According to r2SCAN with HSE06 band edges, Fe on the Mg site (FeMg) in BaMgF4 (#36) has a no. of unpaired e⁻ (charge +3) of 3, a no. of unpaired e⁻ (charge +2) of 4, a no. of unpaired e⁻ (charge +1) of 5, a no. of unpaired e⁻ (charge 0) of 4, a no. of unpaired e⁻ (charge -1) of 3 and a no. of unpaired e⁻ (charge -3) of 3.

At the r2SCAN level, Y4CuSn8 (#25) shows an Y 4d PDOS at EF (states/eV/Y atom) of 0.50, a Cu 3d PDOS at EF (states/eV/Cu atom) of 0.13, a Sn 5s PDOS at EF (states/eV/Sn atom) of 0.041 and a Sn 5p PDOS at EF (states/eV/Sn atom) of 0.26.

At the HSE06 level, L12-ordered Fe3Pt (+2.4% equibiaxial strain in (110), other strain components zero) shows an electronic density of states near the Fermi level (within about 0.2 eV) of 0.310 states/eV per atom, a spin polarization ratio near the Fermi energy of -40.72 % and a largest single-site spin moment (m_max) of 3.334 μB. Experimentally, unstrained Fe3Pt (Pm-3m) has an ordered moment of 2.7 μB (for Fe).

At the PBEsol+DMFT at 600 K with a fixed double counting level, Ti6Pd7Al16 (#225) shows a smaller of the magnetic-ion shares of the valence and conduction band edge states in DMFT, taken as 0 when no gap exists or a wide band sets it of 0.00 %.

According to r2SCAN+U, BaMoO3 (#20) has a net magnetic moment μ of 0.00 μB per atom.

At the r2SCAN+rVV10 with HSE06 band edges level, F-43m ZnTe(110) on I-42d CuAlTe2(110), fit 2 (remark: this method missed its lab check) shows a band offset VBM(film) − VBM(substrate) of -0.09 eV and a band offset CBM(film) − CBM(substrate) of -0.17 eV.

At the r2SCAN level, Sr2Ru2GeSi (#99) shows an elastic tensor component C11 of 153 GPa, an elastic tensor component C12 of 43.9 GPa, an elastic tensor component C13 of 22.2 GPa, an elastic tensor component C33 of 16.3 GPa, an elastic tensor component C44 of 26.4 GPa and an elastic tensor component C66 of 71.3 GPa.

According to r2SCAN+U, CdCr2SnO6 (#146) has an effective mass of electrons of 0.46 m₀.

At the HSE06 level, MgB2SeS3 (#8) shows a calculated VBM–CBM gap of 2.81 eV.

At the HSE06+D3(BJ) level, Ga4TeSe3 (Cm) (+0.8% uniaxial strain along [010]) shows a calculated VBM–CBM gap of 1.48 eV.

According to HSE06, Li on Mg's site next to interstitial H in MgO (Fm-3m) has a total magnetic moment in charge state 0 of 0 μB and a total magnetic moment in charge state -2 of 0 μB.

At the r2SCAN level, BaIrAgGe (#129) shows a DOS at EF of 0.42 per eV per atom.